Computed values

- monoclinic NaPa2Rb3Te6 [C2/m, monoclinic]: r²SCAN+rVV10 shifted to the HSE06 gap refractive index at 589 nm (perpendicular to the ab plane) 2.27, refractive index at 589 nm (along b) 2.41, refractive index at 589 nm (along a) 2.41
- Mo3Al2C [P4132]: r²SCAN absorption of a small sphere in water (400 to 700 nm) 14 μm²/μm³, absorption of a small sphere in water (700 to 1350 nm) 4.5 μm²/μm³
- Sr2MgSb2 [Cmc21]: GW (G0W0 from r²SCAN) computed band gap 1.78 eV
- tetragonal CaGaGeRh2 [I4mm, tetragonal]: r²SCAN formation energy -0.83 eV/atom
- rhombohedral zinc hexafluorosilicate [R-3, rhombohedral]: r²SCAN magnetic moment 0.00 μB/atom
- triclinic C2H5N11O2 [P-1, triclinic], at 1.5 GPa: rVV10 computed smallest direct gap 1.676 eV
- Ba3SmIr2O9 [P63/mmc], neutral O vacancy: r²SCAN (remark: 4f moments left out) change of the net moment by a vacancy 4.55 μB
- cubic strontium stannate, (111) in-plane biaxial strain of +1.5%: CHGNet 0.3.0 (machine-learned potential) volume 14.1 Å³/atom [measured: unstrained SrSnO3 (Pnma): volume = 13.13 Å³/atom (diffraction)]
- orthorhombic CdRbTbTe3 [Cmcm, orthorhombic]: r²SCAN+rVV10 rms displacement along one axis at 298 K (Rb) 0.170 Å, rms displacement along one axis at 298 K (Tb) 0.117 Å, rms displacement along one axis at 298 K (Cd) 0.133 Å, rms displacement along one axis at 298 K (Te) 0.119 Å
- In6N4PAs [P3m1], -2% biaxial strain in the (0001) plane: PET-OMAD-S (machine-learned potential) energy relative to the unstrained cell 7.589 meV/atom, mean in-plane stress, positive in tension -3.283 GPa
- hexagonal Pd2Sn(10-10) [P-62m, hexagonal], 19.2 Å thick film: r²SCAN+SOC (remark: doubtful: it includes the strain energy of another functional's geometry) surface energy 1.34 J/m2
- cubic MoNi3Te4 [P-43m, cubic]: r²SCAN mean Bader charge (Ni) 0.04 e, mean Bader charge (Mo) 0.72 e, mean Bader charge (Te) -0.21 e
- ScZrZn4Ga2 [P-6m2]: MACE-MPA-0 (machine-learned potential) lowest optical phonon at the zone centre (negative if imaginary) 92.59 cm⁻¹
- BaBi2Al2O7 [R32], -3% uniaxial strain along [0001], other dimensions held: M06-2X computed smallest direct gap 7.530 eV
- orthorhombic CuPdRhTi [Pmmm, orthorhombic], neutral vacancy on the titanium sublattice, simulation box of 32 atoms: HISS density of states within about 0.4 eV of the Fermi level 0.250 states/eV per atom
- triclinic C6H9F6NdO9 [P-1, triclinic]: r²SCAN+rVV10 shifted to the HSE06 gap refractive index at 589 nm (at 38° from a) 1.48, refractive index at 589 nm (at 39° from c) 1.51, refractive index at 589 nm (at 15° from b) 1.60
- phosphorene/molybdenum disulfide bilayer: r²SCAN+rVV10 with HSE06 band edges electron barrier from the lower sheet into the upper 0.301 eV
- monoclinic AgF5Sn(110) [C2/c, monoclinic], Ag-terminated, with F beneath, from the bulk band edges: r²SCAN surface ionization energy 7.29 eV
- amorphous Ta0.74Si0.26O2.37: r²SCAN with HSE06's shift (remark: a learned potential made the glass) computed Tauc gap 4.897 eV, refractive index at 633 nm 1.903
- rhombohedral F6InIr [R-3, rhombohedral]: N12-SX computed band gap 3.58 eV
- GaAlBSb3 [C2221]: GGA-PBEsol lowest optical phonon at the zone centre (negative if imaginary) 55.97 cm⁻¹, mean lattice thermal conductivity at 300 K 20.43 W/(m K), mean lattice thermal conductivity at 300 K with a single isotope of each element 20.85 W/(m K)
- quartz-type BPO4 [P3121]: r²SCAN0 computed least direct gap 10.86 eV, density 3.10 g/cm³, energy above competing phases 26 meV/atom [measured: density = 3.069 g/cm³ (high-pressure trigonal, quartz form, X-ray density)]
- monoclinic FO2Sb [Cc, monoclinic]: r²SCAN (remark: signs depend on the cell's orientation) ions' part of the Pockels coefficient (r31) -0.30 pm/V, ions' part of the Pockels coefficient (r11) -0.16 pm/V, ions' part of the Pockels coefficient (r33) -0.06 pm/V, ions' part of the Pockels coefficient (r53) 0.60 pm/V, ions' part of the Pockels coefficient (r21) -0.35 pm/V, ions' part of the Pockels coefficient (r62) 1.02 pm/V
- hexagonal AlCuZr [P-62m, hexagonal]: r²SCAN computed band gap 0.00 eV